Simulation summary

Ba$_{11}$In$_6$O$_3$ (space group I4/mcm)
functional: r2SCAN meta-GGA
isochoric heat capacity C$_V$ at T = 50 K: 304 J/(mol K)
isochoric heat capacity C$_V$ at T = 100 K: 422 J/(mol K)
isochoric heat capacity C$_V$ at T = 200 K: 476 J/(mol K)
isochoric heat capacity C$_V$ at T = 298 K: 488 J/(mol K)
isochoric heat capacity C$_V$ at T = 600 K: 496 J/(mol K)
isochoric heat capacity C$_V$ at T = 1000 K: 498 J/(mol K)

SrRu$_2$GeAs (space group I4mm)
functional: r2SCAN meta-GGA
E_above_hull: 0.0 meV/atom
cohesive energy of the solid: 4.90 eV/atom
electronic DOS g(E$_F$): 0.46 per eV per atom
bare linear specific-heat coefficient γ$_b$: 5.50 mJ/(mol K²)
ρ$_{calc}$: 7.56 g/cm3

SrRu2Ge2 (space group I4/mmm), (101) surface, 4.0 Å film
functional: PBEsol+DMFT
linear specific heat coefficient γ: 21.490 mJ/(mol K²)

Pd13Sb2 (space group P-1)
functional: r2SCAN meta-GGA
E_above_hull: 20 meV/atom
cohesive energy of the solid: 4.13 eV/atom
electronic DOS g(E$_F$): 0.59 per eV per atom
bare linear specific-heat coefficient γ$_b$: 20.8 mJ/(mol K²)
ρ$_{calc}$: 11.53 g/cm3
formation energy per atom including spin-orbit coupling: -0.232 eV/atom

La$_3$YRu$_8$P$_8$ (space group P4/mmm)
functional: r2SCAN meta-GGA
E_above_hull: 0.0 meV/atom
cohesive energy of the solid: 5.82 eV/atom
electronic DOS g(E$_F$): 0.44 per eV per atom
bare linear specific-heat coefficient γ$_b$: 20.8 mJ/(mol K²)
ρ$_{calc}$: 7.52 g/cm3

V3Mo3Pd2 (space group R32)
functional: PBEsol+DMFT
linear specific heat coefficient γ: 35.536 mJ/(mol K²)

neodymium metaphosphate (NdP3O9) (space group C222$_1$)
functional: r2SCAN meta-GGA
entropy of lattice vibrations at 50 K: 21 J/(mol K)
entropy of lattice vibrations at 100 K: 64 J/(mol K)
entropy of lattice vibrations at 200 K: 148 J/(mol K)
entropy of lattice vibrations at 298 K: 221 J/(mol K)
entropy of lattice vibrations at 600 K: 390 J/(mol K)
entropy of lattice vibrations at 1000 K: 538 J/(mol K)

Ti$_4$Mo$_3$ (space group Cm), +1% biaxial strain parallel to (010)
functional: PBEsol+DMFT
linear specific heat coefficient γ: 23.429 mJ/(mol K²)

Ti$_2$VS$_4$Te$_2$ (space group P3m1), using the W$_2$VS$_4$Te$_2$ cell parameters
functional: PBEsol+DMFT
linear specific heat coefficient γ: 40.320 mJ/(mol K²)

CaRh$_2$Zn$_2$B (space group P4/mmm)
functional: r2SCAN meta-GGA
E_above_hull: 39 meV/atom
cohesive energy of the solid: 4.22 eV/atom
electronic DOS g(E$_F$): 0.35 per eV per atom
bare linear specific-heat coefficient γ$_b$: 5.04 mJ/(mol K²)
ρ$_{calc}$: 6.81 g/cm3

Na$_2$Ca(PO$_4$)F (space group P2$_1$/c)
functional: r2SCAN, harmonic
entropy of lattice vibrations at 298 K at the r2SCAN level: 181.8 J/(mol K)
max. phonon frequency at q = 0 (r2SCAN, without NAC): 1128 cm-1
largest-magnitude imaginary frequency in the r2SCAN phonon spectrum (shown as negative, 0 if none): 0 cm-1
r2SCAN frequency of the lowest optical mode at Γ (negative values denote imaginary frequencies): 52 cm-1
r2SCAN phonon frequency averaged over all modes: 386 cm-1
r2SCAN zero-point vibrational energy: 71.8 meV/atom

Ti$_4$CuZn$_5$ (space group P4/mmm)
functional: r2SCAN meta-GGA
E_above_hull: 22 meV/atom
cohesive energy of the solid: 3.23 eV/atom
electronic DOS g(E$_F$): 0.43 per eV per atom
bare linear specific-heat coefficient γ$_b$: 10.2 mJ/(mol K²)
ρ$_{calc}$: 6.54 g/cm3

TeS (space group P212121)
functional: r2SCAN+rVV10
isochoric heat capacity C$_V$ at T = 50 K: 21.8 J/(mol K)
isochoric heat capacity C$_V$ at T = 100 K: 33.6 J/(mol K)
isochoric heat capacity C$_V$ at T = 200 K: 43.6 J/(mol K)
isochoric heat capacity C$_V$ at T = 298 K: 46.8 J/(mol K)
isochoric heat capacity C$_V$ at T = 600 K: 49.0 J/(mol K)
isochoric heat capacity C$_V$ at T = 1000 K: 49.6 J/(mol K)

V2C (space group P-3m1)
functional: r2SCAN with the coupling to phonons
Sommerfeld constant from r2SCAN with any spin-orbit coupling correction included: 2.69 mJ/(mol K²)
experiment: VC0.5 (alloy, orthorhombic, Pbcn): Sommerfeld coefficient = 2.27 mJ/(mol K²)

Zr$_4$SnC$_2$ (space group Cmcm)
functional: r2SCAN meta-GGA
E_above_hull: 77 meV/atom
cohesive energy of the solid: 6.68 eV/atom
electronic DOS g(E$_F$): 0.39 per eV per atom
bare linear specific-heat coefficient γ$_b$: 6.37 mJ/(mol K²)
ρ$_{calc}$: 6.93 g/cm3
formation energy per atom including spin-orbit coupling: -0.787 eV/atom

NiPt$_3$S$_4$ (space group Fmmm)
functional: PBEsol+DMFT
linear specific heat coefficient γ: 6.272 mJ/(mol K²)

niobium monoxide (NbO) (space group Pm-3m), at 7.5 GPa
functional: PBEsol+DMFT
linear specific heat coefficient γ: 2.516 mJ/(mol K²)
experiment: NbO (ordered defect NaCl, Pm-3m) at ambient pressure: Sommerfeld coefficient = 2.48 mJ/(mol K²)

Co$_2$InGe$_2$ (space group C2/m)
functional: PBEsol+DMFT
linear specific heat coefficient γ: 5.555 mJ/(mol K²)

PdTiTeO$_6$ (space group P-31c)
functional: r2SCAN meta-GGA
isochoric heat capacity C$_V$ at T = 50 K: 22.5 J/(mol K)
isochoric heat capacity C$_V$ at T = 100 K: 62.1 J/(mol K)
isochoric heat capacity C$_V$ at T = 200 K: 126.9 J/(mol K)
isochoric heat capacity C$_V$ at T = 298 K: 165.6 J/(mol K)
isochoric heat capacity C$_V$ at T = 600 K: 206.1 J/(mol K)
isochoric heat capacity C$_V$ at T = 1000 K: 217.8 J/(mol K)

K3Po2 (space group C2/c)
functional: r2SCAN+rVV10
E_above_hull: 41 meV/atom
cohesive energy of the solid: 2.50 eV/atom
electronic DOS g(E$_F$): 0.10 per eV per atom
bare linear specific-heat coefficient γ$_b$: 1.15 mJ/(mol K²)
ρ$_{calc}$: 4.46 g/cm3
formation energy per atom including spin-orbit coupling: -0.912 eV/atom

Sc$_8$CoNi$_2$ (space group C2/m)
functional: r2SCAN meta-GGA
E_above_hull: 3 meV/atom
cohesive energy of the solid: 4.44 eV/atom
electronic DOS g(E$_F$): 0.81 per eV per atom
bare linear specific-heat coefficient γ$_b$: 21.0 mJ/(mol K²)
ρ$_{calc}$: 4.17 g/cm3

Ba$_4$AgZn (space group P4/mmm)
functional: r2SCAN+rVV10
E_above_hull: 3 meV/atom
cohesive energy of the solid: 2.44 eV/atom
electronic DOS g(E$_F$): 0.95 per eV per atom
bare linear specific-heat coefficient γ$_b$: 13.44 mJ/(mol K²)
ρ$_{calc}$: 4.69 g/cm3

NiSe2 (space group P-3m1)
functional: PBEsol+DMFT
linear specific heat coefficient γ: 3.435 mJ/(mol K²)
experiment: NiSe2 (Pa-3): Sommerfeld coefficient = 8.49 mJ/(mol K²) (by heat capacity)

RuSn$_2$ (space group I4/mcm)
functional: PBEsol+DMFT
linear specific heat coefficient γ: 4.863 mJ/(mol K²)